| Crystal | Symmetry | Case | Theory | Remark | Result | experiment |
|---|---|---|---|---|---|---|
| SrBNCl₂ | #156 | - | GW (G0W0@r2SCAN) | - | computed E_gap 5.79 eV | - |
| ordered NaSn₀.₅Ge₀.₅F₃ | #160 | - | DFT-r2SCAN | - | theoretical density 3.31 g/cm^3; formation energy with respect to competing phases 59 meV atom⁻¹; energy of cohesion 4.05 eV atom⁻¹ | - |
| LaCo12B6 | R-3m | - | DFT-r2SCAN | - | theoretical density 7.97 g/cm^3; energy of cohesion 5.39 eV atom⁻¹; DOS at EF 0.53 per eV per atom | - |
| Al₃Rh | #221 | - | PW91 | - | electronic density of states near the Fermi level (within about 0.2 eV) 0.337 states/eV per atom; GH 41.32 GPa; E_VRH 112.4 GPa; stiffness matrix element C11 199.3 GPa; stiffness matrix element C12 101.4 GPa; stiffness matrix element C44 36.89 GPa | - |
| Ag₃Ba₄Ge₂₀ | #223 | - | DFT-r2SCAN | - | net magnetization 0.00 μ_B/atom | - |
| SrBa₂Cl₆ | #139 | - | DFT-r2SCAN | - | high-frequency dielectric constant 2.80 | - |
| PdFeOCl₃ | #12 | - | r2SCAN+U+rVV10 | - | cell volume per atom 20.0 Å³ per atom | - |
| Si3C | P3m1 | N substituting for C (site 1 of 3), 8.33% N | DFT-PBEsol | - | electronic density of states near the Fermi level (within about 0.4 eV) 0.221 states/eV per atom | - |
| body-centered cubic elemental rubidium | - | - | AM05 | doubtful | Poisson's ratio from the Hill-averaged bulk and shear moduli 0.346 | Poisson's ratio 0.3 (bcc, 298 K) |
| calcite-type aluminium orthoborate | - | - | DFT-r2SCAN | - | theoretical density 3.60 g/cm^3; formation energy with respect to competing phases 1 meV atom⁻¹; energy of cohesion 6.62 eV atom⁻¹ | - |
| CsBrCl₄ | #2 | - | r2SCAN+rVV10 with independent particles and HSE06's gap, at long wavelengths | - | static birefringence Δn (IPA) 0.642; long-wavelength refractive index (IPA) 1.96 | - |
| 4H-metallic silver | #194 | - | DFT-PBEsol | - | electronic density of states near the Fermi level (within about 0.2 eV) 0.270 states/eV per atom; mean Fermi speed 13.64 10⁵ m/s; GH 35.79 GPa; E_VRH 97.71 GPa; stiffness matrix element C11 181.0 GPa; stiffness matrix element C12 107.8 GPa | Ag (Fm-3m): Young's modulus 75 GPa (annealed); Ag (fcc, Fm-3m): shear modulus 29 GPa |
| ReMoS₄ | #6 | nanosheet, 1 ML | vdW-DF-cx | - | cleavage energy 0.52 J m-2 | - |
| BAlP2 | P3m1 | - | DFT-PBEsol | - | incompressibility 108 GPa | - |
| Nb2VN5 | Cmcm | - | DFT-r2SCAN | - | theoretical density 5.28 g/cm^3; formation energy with respect to competing phases 174 meV atom⁻¹; energy of cohesion 6.07 eV atom⁻¹ | - |
| Li2GeO3 | Cmc21 | - | DFT-HSE06 | - | computed minimum direct energy gap 5.73 eV | optical gap 6.0 eV |
| titanium monoaluminide | #141 | - | DFT-PBEsol | - | stiffness matrix element C33 234.1 GPa; stiffness matrix element C44 69.47 GPa; Poisson's ratio from the Hill-averaged bulk and shear moduli 0.298 | TiAl (γ, P4/mmm): Poisson's ratio 0.238 |
| SnHfZn₂O₆(010) slab | #14 | 5.4 Å thick film | DFT-PBEsol | - | average distance from each atom to its closest neighbor 1.941 Å; slab thickness d between the centres of the outermost atoms 5.307 Å; shortest interatomic contact 1.869 Å | - |
| B2 OsTi | #221 | - | DFT-PBEsol | - | isotropically averaged Drude plasma energy 4.650 eV; (ρλ)_avg over directions 18.18 10⁻¹⁶ Ω m²; Poisson's ratio from the Hill-averaged bulk and shear moduli 0.274; longitudinal acoustic velocity (polycrystalline average) 5.756 km/s; polycrystalline transverse sound velocity 3.210 km/s; elastic Debye temperature θD 437.9 K | - |
| AlB2-type yttrium diboride | #191 | - | DFT-PBEsol | - | electronic density of states near the Fermi level (within about 0.2 eV) 0.330 states/eV per atom; mean Fermi speed 6.010 10⁵ m/s; GH 160.8 GPa; E_VRH 368.2 GPa; stiffness matrix element C11 381.6 GPa; stiffness matrix element C12 47.54 GPa | - |
| Zn₂SrAs₂ | #164 | temperature: 300, grain: 50 | Boltzmann equation in PET-MAD (on a structure that the potential relaxed and DFT didn't) | - | isotropic average of the lattice thermal conductivity κl at 300 K from MLP-based BTE calculations 4.70 W/m·K; lattice contribution to the thermal conductivity at 300 K, maximum over all directions (Boltzmann transport, machine-learnt potential) 5.20 W/m·K; smallest eigenvalue of κ_lat (ML potential, phonon BTE, T = 300 K) 3.70 W/m·K; anisotropy factor κ_lat(max)/κ_lat(min) at T = 300 K from the BTE with MLIP force constants 1.43; isotopically pure mean κL at 300 K (MLIP, BTE) 4.80 W/m·K; avg. phonon linewidth/frequency (300 K, BTE, ML potential) 2.4 % | - |
| barium samarium tantalate | #148 | - | DFT-r2SCAN | - | E_form -3.42 eV atom⁻¹ | - |
| Mg₃H₂Cl₄ | - | (100)-cut slab, ~7 Å thick, indexed on the ordered crystal's axes, outermost Cl replaced by Br | DFT-PBE | - | computed E_gap 4.23 eV | - |
| HfTi₂CN₂ | #139 | - | DFT-r2SCAN | without LO-TO splitting | highest Γ-point phonon frequency 636 cm-1 | - |
| ordered In₀.₅Ga₀.₅Se | #164 | nanosheet, number of layers: 2 | MACE-MPA-0+D3(BJ) (machine-learned potential) | - | cleavage energy 0.31 J m-2 | - |
| PdWNb₂ | #65 | - | DFT-r2SCAN | - | cell volume per atom 16.5 Å³ per atom | - |
| LiC8 | R3m | - | r2SCAN+rVV10 | - | E_form 0.00 eV atom⁻¹ | - |
| In2TeSe | C2/m | sheet, 1 layer | r2SCAN+D3(BJ) | - | cleavage energy 0.33 J m-2 | - |
| antimony selenide bromide | #156 | - | r2SCAN+rVV10 | - | computed Kane energy EP of the lowest direct interband transition 0.69 eV; computed optical absorption edge minus bandgap 0.11 eV | - |
| δ-tungsten monocarbide | - | uniaxially strained by +2.4% along [0001] | MACE-MPA-0 (machine-learned potential) | - | strain energy per atom 14.26 meV atom⁻¹; σ (uniaxial, tension positive) 18.88 GPa | - |
| LaKSiS₄ | #11 | - | DFT-HSE06 | - | computed minimum direct energy gap 3.68 eV | - |
| ordered ZrSe₁.₅S₀.₅ | #164 | - | r2SCAN+rVV10 | - | E_exfol 18.3 meV/Å² | - |